First-principles data

| Crystal | System | experiment | Theory | Volume [Å³ per atom] |
|---|---|---|---|---|
| hexagonal CdTe | under an applied pressure of 4.5 GPa | CdTe (F-43m) at ambient pressure: volume 34.01 Å³/atom (diffraction) | Stillinger-Weber (force field) | 30.2 |